Calculated properties

r2SCAN on a learned potential's paths predicts that vacancy-mediated gadolinium self-diffusion in fergusonite GdTaO₄ in C2/c, No. 15 (ion charge: 3, path: the easiest that leads in all three directions) has a 3D migration barrier of 3.45 eV.

r2SCAN+rVV10 predicts that AgAuS₂ in C2/m, No. 12 (absolute temperature 600 K) has a lattice thermal conductivity κL of 1.6 W/m·K, a lattice thermal conductivity κ_pure of isotopically pure material of 1.6 W/m·K, a phonon thermal conductivity for a grain size of 100 nm of 1.4 W/m·K, a lattice thermal diffusivity (D_lat) of 0.78 mm²/s, a volumetric heat capacity at constant volume of 2.03 MJ/(m³ K) and a heat-capacity-weighted anharmonic phonon linewidth as a percentage of frequency of 6.0.

HISS predicts that Zn₃MoN₄ in I4̄2m, No. 121 (remark: doubtful) has a mh* (harmonic average over directions) of 0.800 m_e.

HSE12 predicts that the (110) surface of Cd2ZnSe3 in Cmc21 (4.1 Å film) has an E_vac − E_VBM of 6.72 eV.

r2SCAN, harmonic predicts that dolomite CaMg(CO₃)₂ has a r2SCAN wavenumber of the lowest Γ-point optical phonon (negative when imaginary) of 152 cm⁻¹, an ω_max(Γ) (r2SCAN, no LO-TO splitting) of 1453 cm⁻¹, a r2SCAN frequency of the softest cell-doubling mode (imaginary shown as negative) of 77 cm⁻¹, a largest-magnitude imaginary frequency in the r2SCAN phonon spectrum (shown as negative, 0 if none) of 0 cm⁻¹, a max. phonon freq. (r2SCAN) of 1585 cm⁻¹ and an avg. phonon freq. (DFT, r2SCAN) of 572 cm⁻¹. In experiments on it, the highest zone-centre phonon is 1441 cm⁻¹ (295 K, Raman).

MACE-MPA-0 (machine-learned potential) predicts that CaCuCN in P4/nmm has a compression modulus of 116 GPa.

r²SCAN predicts that Ca₅PdPt₄ in P4/mmm, No. 123 has an ωp of 3.55 eV, a root-mean-square Fermi velocity of 7.15 ×10⁵ m/s, an electrical resistivity times electron MFP of 30.3 ×10⁻¹⁶ Ω m², an ωp,min of 3.30 eV, a plasma frequency along the direction where it is highest of 4.00 eV and a ρ0λ along the best axis of 27.2 ×10⁻¹⁶ Ω m².

SCAN predicts that InAl3AsSb3 in R3m has a mh* (harmonic average over directions) of 0.166 m_e.

r²SCAN predicts that Ca4EuO(BO3)3 in Cm has a barrier height for polarisation switching, upper bound of 163 meV atom⁻¹, an upper bound on the polar well depth of 145 meV atom⁻¹, an upper bound on the ideal switching field of 170 MV/cm and a total-energy difference E(nonpolar reference) − E(polar) of 145 meV atom⁻¹.

HSE gives NaSrBiSe₃ in P2₁/m, No. 11 a theoretical smallest valence-to-conduction band separation at the same k-point of 2.35 eV, a theoretical fundamental gap including spin–orbit effects of 1.63 eV and a theoretical minimum direct band gap with spin-orbit coupling of 1.76 eV.

MS-B86bl gives K₂Cd₂STeSe in Cm, No. 8 a mh* (harmonic average over directions) of 0.583 m_e.

r2SCAN+U predicts that VO2 in Pnma has a G of 24.6 GPa, a Young's modulus of 48.3 GPa, a negative ratio of transverse to axial strain of -0.02, a ρ_calc of 3.02 g/cm³, a B of 5.5 GPa and a universal elastic anisotropy index of 9.8. When VO2 (P21/c) is measured, the density is 4.68 g/cm³. When VO2 (monoclinic M1, P21/c) is measured, the bulk modulus is 194 GPa (single crystal, 300 K, single-crystal XRD equation of state).

r²SCAN predicts that BaZrF6 in Cmme has a most intense Raman peak of 555 cm⁻¹, an area percentage of the strongest Raman peak of 40, a Raman scattering efficiency of the most intense mode of 30 ×10⁻⁹ per cm per sr, a combined scattering efficiency of all Raman-active modes of 75 ×10⁻⁹ per cm per sr and a ⟨ε∞⟩ of 2.45.

MACE-MPA-0+D3(BJ) (machine-learned potential) gives Ga₂PbBr₆ in R3, No. 146 a ΔEf of -1.08 eV atom⁻¹.

r²SCAN gives TmCoSi₂ in Cmcm, No. 63 a C_abs/V of a small sphere in water (400–700 nm) of 17 μm²/μm³ and a C_abs/V of a small sphere in water (700–1350 nm) of 7.7 μm²/μm³.

r2SCAN with HSE06 band edges gives interstitial Li in zircon-type ScPO4 in I41/amd (remark: further charges may be stable) a number of singly occupied orbitals in the +1 charge state of 0.00 and a number of singly occupied orbitals in the 0 charge state of 1.

r²SCAN gives Ti₄ZnC₂As in P6̄m2, No. 187 a lightness (L*) of 73, a color coordinate a* of 0.00, a CIELAB b* (+ yellow, − blue) of 1 and a C*ab of 1.

HSE gives TlCu₂IBr₂ in P2₁/m, No. 11 a theoretical energy band gap of 3.14 eV.

r2SCAN+U gives Cs₂CrF₆ in Fm3̄m, No. 225 (remark: without LO-TO splitting) a highest Γ-point phonon frequency of 604 cm⁻¹.

r²SCAN predicts that CaMo₂O₅ in P2₁/m, No. 11 (under biaxial strain of +3% in the (100) plane, other dimensions fixed) has an avg. NN distance rNN of 1.951 Å, a minimum distance from Ca to its nearest neighbors of 2.389 Å and a largest Ca–ligand distance in the first coordination shell of 2.499 Å.

r2SCAN with HSE06 band edges predicts that a native sulfur interstitial in BaAg₂S₂ in P3̄m1, No. 164 has a (0/-2) level relative to the valence band maximum of 1.73 eV and a (0/-2) level's depth below the conduction band minimum of 0.24 eV.

r²SCAN predicts that TlBe₃₁AsTe₃₁ in P1, No. 1 has a ΔEf of -0.43 eV atom⁻¹.

HSE06+SOC predicts that TlI-type SnS has a c-axis electrical conductivity per relaxation time σ/τ of the undoped material at 300 K of 5.5e-05 ×10¹⁸ per Ω m s, a c-axis electrical conductivity per relaxation time σ/τ of the undoped material at 600 K of 0.030 ×10¹⁸ per Ω m s and a c-axis electrical conductivity per relaxation time σ/τ of the undoped material at 900 K of 0.32 ×10¹⁸ per Ω m s.

r2SCAN+rVV10 gives SbOF in Pbca, No. 61 a CBM effective mass of 0.79 m_e.